Simulation summary

Experimentally, In6S7 (P21/m) has a band gap of 0.64 eV (single crystal, electrical conductivity and Hall coefficient against temperature). At the DFT-HSE06 level, monoclinic In6S7 (P2_1/m, #11) shows a calculated smallest direct gap of 0.69 eV.
At the MVS level, trigonal MgBe5S2Te4 (P3m1, #156) shows a calculated band gap of 1.4 eV.
According to DFT-r2SCAN, Hf2Rh3Al9 (C2/c) has a Hf 5d orbital occupancy per atom of 3.2, a centre of gravity of the occupied Hf 5d states with respect to the Fermi energy of -2.71 eV, a Rh 4d orbital occupancy per atom of 8.5, a centre of gravity of the occupied Rh 4d states with respect to the Fermi energy of -3.78 eV, an Al 3p orbital occupancy per atom of 2.2 and a centre of gravity of the occupied Al 3p states with respect to the Fermi energy of -4.24 eV.
At the DFT-r2SCAN level, a complex of F substituting for O and F substituting for O in bixbyite In2O3 shows a binding energy ((F_O–F_O) (q = +2) formed from F_O (q = +1) + F_O (q = +1), positive = bound) of -0.34 eV.
At the DFT-r2SCAN level, rhombohedral ScZrSeS (R3m, #160) shows an incompressibility of 114 GPa.
According to DFT-r2SCAN, a (100)-oriented surface of tetragonal Sc3In2Ga (P4/mmm, #123) (terminated by 3 Sc over In2Ga and, on the other side, terminated by In2Ga over 3 Sc) has a mean surface excess energy per unit area of 1.43 J m⁻² and an average tensile surface stress (τ_11 + τ_22)/2 of 0.7 N/m.
According to r2SCAN+U+rVV10, CdMn2SnCl8 (P2/m) has a shortest Mn–Cl distance of 2.54 angstrom, a shortest Cd–Cl distance of 2.61 angstrom and a shortest Sn–Cl distance of 2.79 angstrom.
According to DFT-r2SCAN, Lu2Cr2C3 (C2/m) has a slope of ln(magnetic moment) vs. ln(volume) of 4.92 and a bulk modulus (K) of 164 GPa.
According to rVV10, monoclinic N2S3O2 (C2/c, #15) (at 6 GPa) has a wavenumber of the lowest-lying optical phonon at the Brillouin zone centre (negative if imaginary) of 57.76 1/cm.
At the bond-order (force field) level, orthorhombic CdZnTe2 (Pmm2, #25) (+2% biaxial strain in the (001) plane, other dimensions held) shows a strain energy of 7.390 meV/atom and a mean in-plane normal stress in the tension-positive convention of 1.855 GPa.
At the r2SCAN+rVV10 with HSE06 band edges level, In on Sc's site in Sc3In3ZrSe8 (R-3m) (in the growth that favours it most) shows an energy of defect formation with the Fermi level at the gap centre of 0.54 eV.
At the HSE06 with spin–orbit coupling level, holes in orthorhombic Na2UTeO7 (Ama2, #40) (remark: The holes are so heavy that they may hop rather than move in bands, which the calculation assumes) shows a Seebeck coefficient α for a doping density of 1e+18/cm³ at 300 K of 745 μV K⁻¹, a Seebeck coefficient α for a doping density of 1e+19/cm³ at 300 K of 546 μV K⁻¹, a Seebeck coefficient α for a doping density of 1e+20/cm³ at 300 K of 349 μV K⁻¹ and a Seebeck coefficient α for a doping density of 1e+21/cm³ at 300 K of 155 μV K⁻¹.